First-principles data

Q: What does DFT (r2SCAN) give for RbBiTi₂O₆ (space group No. 15)?
A: The mean Rb Bader volume is 24.0 Å³, the mean Bi Bader volume is 23.4 Å³, the mean Ti Bader volume is 8.7 Å³ and the mean O Bader volume is 18.7 Å³.

Q: What does r2SCAN-L give for YNiAu₄ (space group No. 216)?
A: The volume is 19.2 A^3/atom.

Q: What does DFT (r2SCAN) give for Ba₂Sr₆Ni (space group No. 225)?
A: The barium electric field gradient (Vzz) is 0.00 ×10²¹ V/m², the strontium electric field gradient (Vzz) is -2.88 ×10²¹ V/m², the asymmetry parameter of the electric field gradient at Sr is 0.00, the Sr NQCC (absolute value) is 21.3 MHz, the highest ν_NQR(Sr) is 3.54 MHz and the nickel electric field gradient (Vzz) is 0.00 ×10²¹ V/m².

Task: estimate the DFT (PBEsol) result for yttrium orthotantalate (space group No. 36).
Answer: E_f -3.29 eV/atom
Experimentally, YTaO4 (M' monoclinic, P2/c) has a formation enthalpy of -2067 kJ/mol (powder, 298 K, oxide melt solution calorimetry with literature oxide enthalpies).

Task: estimate the hybrid DFT (HSE06) result for a C_N center in Ho₂Si₄CN₆ (space group No. 14) (on the 4e position, fractional coordinates 0.46, 0.71, 0.99) (remark: 4f levels left out).
Answer: (+/0) defect level above the top of the valence band 0.30 eV, (+/0) defect level below the bottom of the conduction band 4.12 eV, (0/-) defect level above the top of the valence band 1.49 eV and (0/-) defect level below the bottom of the conduction band 2.93 eV

Task: estimate the r2SCAN+rVV10 result for beryllium(101̄1) deposited on nickel monoaluminide (110).
Answer: W_sep 3.39 J/m^2, shortest distance across the interface 2.12 Å and contact potential 0.294 eV

Q: What does r2SCAN+rVV10 give for ZrRu(110) deposited on SrSi₆N₈(100) (remark: this method failed a lab check: work of separation)?
A: The W_sep is 3.07 J/m^2.

Task: estimate the r2SCAN + SOC result for valence-band holes in DyBi₂O₄I (space group No. 123).
Answer: S at carrier concentration 1e+18 cm⁻³ and T = 300 K 614 uV/K, S at carrier concentration 1e+19 cm⁻³ and T = 300 K 416 uV/K, S at carrier concentration 1e+20 cm⁻³ and T = 300 K 218 uV/K and S at carrier concentration 1e+21 cm⁻³ and T = 300 K 54 uV/K

Q: What does DFT (r2SCAN) give for MgTi₃N₄ (space group No. 139)?
A: The bulk elastic modulus is 267 GPa.

Q: What does r2SCAN+rVV10 give for Ge₃As₂P (space group No. 12)?
A: The electron effective mass me* at 14° from the (001) normal is 0.30 mₑ, the effective electron mass in the b direction is 0.37 mₑ and the electron effective mass along a direction 14° from [100] is 0.68 mₑ.

Task: estimate the hybrid DFT (HSE06) result for orthorhombic distrontium germanide.
Answer: calculated energy band gap 0.81 eV

Q: What does DFT (r2SCAN) give for a (100) slab of cobalt phosphoselenide (space group No. 61) (terminated by PSe over Co)?
A: The displacement of surface selenium atoms away from the middle of the slab is 0.06 Å and the displacement of surface phosphorus atoms away from the middle of the slab is -0.19 Å.

Task: estimate the r2SCAN+rVV10 result for C15H9N (space group Fdd2).
Answer: distance to the convex hull 345 meV atom⁻¹, cohesive energy Ec 5.45 eV/atom and mass density 1.35 g/cm^3

Q: What does DFT (r2SCAN) give for HfCuGeAs (space group No. 129)?
A: The bulk elastic modulus is 130 GPa.

Q: What does DFT (r2SCAN) give for RaIn₄Se₇ (space group No. 31)?
A: The shear modulus G is 9 GPa and the Young's modulus E is 25 GPa.

Task: estimate the DFT (LDA) result for rock-salt hafnium(III) nitride (space group No. 225).
Answer: G_iso 174 GPa, Young's modulus of a randomly oriented polycrystal 439 GPa, isotropic Poisson ratio ν 0.259, single-crystal elastic constant C11 677 GPa, single-crystal elastic constant C12 117 GPa and single-crystal elastic constant C13 117 GPa
Experiment gives it a shear modulus of 141 GPa (isotropic average), a Young's modulus of 420 GPa (ceramic, 298 K, 5% porosity), a Poisson's ratio of 0.25 (cubic), a C11 of 679 GPa (295 K, neutron scattering) and a C12 of 119 GPa (rock salt).